First-principles data

Within DFT-HSE06, Cd2OS (No. 122) is found to have a computed Eg^dir of 1.32 eV, a computed band gap in the presence of spin-orbit coupling of 1.32 eV, a theoretical density of 5.58 g/cm³ and an energy above the lowest-energy combination of other phases of 46 meV atom⁻¹.
Within DFT-HSE06, SnBeNa2Cl6 (No. 146) is found to have a computed Eg^dir of 4.96 eV, a computed band gap in the presence of spin-orbit coupling of 4.86 eV and a computed lowest direct energy gap with spin–orbit effects of 4.91 eV.
Ag3SCl (No. 4) was studied in DFT-HSE06, where its computed Eg^dir equals 1.64 eV and its computed band gap in the presence of spin-orbit coupling equals 1.34 eV.
MgBa2B2S6 (No. 166) was studied in DFT-HSE06, where its computed Eg^dir equals 1.59 eV and its computed band gap in the presence of spin-orbit coupling equals 1.59 eV.
Within DFT-HSE06, C14H14AgN5O2 (No. 13) is found to have a computed Eg^dir of 2.59 eV and a computed band gap in the presence of spin-orbit coupling of 2.54 eV.
PtS2 (platinum(IV) sulfide) (No. 166) was studied in GW (G₀W₀@r²SCAN), where its computed Eg^dir equals 2.27 eV, its Z_VBM equals 0.74, its quasiparticle residue at the bottom of the conduction band equals 0.76, its computed band gap in the presence of spin-orbit coupling equals 2.14 eV and its computed lowest direct energy gap with spin–orbit effects equals 2.27 eV. When PtS2 (P-3m1) is measured, the band gap is 0.95 eV (layer-type structure).
AlWO4 (P21/m) was studied in r²SCAN+U, where its computed Eg^dir equals 2.19 eV.
ZnCdSe2 (No. 115) was studied in DFT-HSE06, where its computed Eg^dir equals 1.77 eV, its computed band gap in the presence of spin-orbit coupling equals 1.63 eV, its theoretical density equals 5.37 g/cm³ and its energy above the lowest-energy combination of other phases equals 14 meV atom⁻¹. When ZnCdSe2 (alloy, F-43m) is measured, the band gap is 2.1 eV (experimental value quoted from Adachi's 2009 compilation).
LiK2CsGe3Si (No. 62) was studied in DFT-HSE06, where its computed Eg^dir equals 1.93 eV and its computed band gap in the presence of spin-orbit coupling equals 1.85 eV.
InF (indium(I) fluoride) (No. 176) was studied in DFT-HSE06, where its computed Eg^dir equals 1.99 eV and its computed band gap in the presence of spin-orbit coupling equals 1.36 eV.
Within DFT-HSE06, CrAlCa2O5 (No. 46) is found to have a computed Eg^dir of 4.51 eV.
Within DFT-HSE06, Na2PO2N (No. 36) is found to have a computed Eg^dir of 5.39 eV and a computed band gap in the presence of spin-orbit coupling of 5.30 eV.
Within DFT-r2SCAN, MnBeF6 (No. 5) is found to have a computed Eg^dir of 2.85 eV.
Within DFT-HSE06, Al2CuAgS4 (No. 121) is found to have a computed Eg^dir of 2.58 eV and a computed band gap in the presence of spin-orbit coupling of 2.56 eV.
Within DFT-HSE06, TiCeLiO4 (No. 129) is found to have a computed Eg^dir of 1.57 eV.
TlCs5Br6 (No. 12) was studied in DFT-HSE06, where its computed Eg^dir equals 5.22 eV, its computed band gap in the presence of spin-orbit coupling equals 4.81 eV and its computed lowest direct energy gap with spin–orbit effects equals 4.81 eV.
Within DFT-HSE06, TlKO2 (No. 166) is found to have a computed Eg^dir of 2.20 eV, a computed band gap in the presence of spin-orbit coupling of 2.04 eV and a computed lowest direct energy gap with spin–orbit effects of 2.16 eV.
PaIn2BaCl8 (No. 47) was studied in r²SCAN+rVV10, where its computed Eg^dir equals 0.92 eV.
Within r²SCAN+rVV10, hexagonal lanthanum(III) bromide is found to have a computed Eg^dir of 3.61 eV. In the lab, LaBr3 (P63/m) shows a band gap of 5.3 eV.
Within DFT-HSE06, NpTlNa2Br8 (No. 10) is found to have a computed Eg^dir of 0.68 eV.
Within DFT-HSE06, PuYBaO6 (No. 163) is found to have a computed Eg^dir of 3.27 eV.
Within DFT-HSE06, ZrAg2F7 (No. 15) is found to have a computed Eg^dir of 0.91 eV.
Ag2S (silver(I) sulfide) (No. 224) was studied in DFT-HSE06, where its computed Eg^dir equals 2.60 eV, its computed band gap in the presence of spin-orbit coupling equals 2.49 eV and its theoretical density equals 5.10 g/cm³. Experiment gives Ag2S (beta) a density of 7.32 g/cm³ (298 K). Experiment gives Ag2S (monoclinic, P21/c) a band gap of 1.0 eV. Experiment gives Ag2S (α, acanthite, P21/c) a band gap of 0.9 eV (300 K, direct).
CaNaP3O9 (No. 2) was studied in DFT-HSE06, where its computed Eg^dir equals 7.60 eV and its computed band gap in the presence of spin-orbit coupling equals 7.53 eV.